We ran DFT (PBEsol) on CdZr2 (I4/mmm) and found that its V/N is 21.3 Å³/atom.
When actinium phosphide (Fm-3m) is calculated with r²SCAN+rVV10, the V/N is 31.1 Å³/atom.
When colquiriite LiCAF is calculated with r2SCAN meta-GGA, the V/N is 11.6 Å³/atom. As measured, it has a volume of 11.57 Å³/atom (diffraction).
We ran r2SCAN meta-GGA on scandium tantalate (Cmc21) and found that its V/N is 12.7 Å³/atom.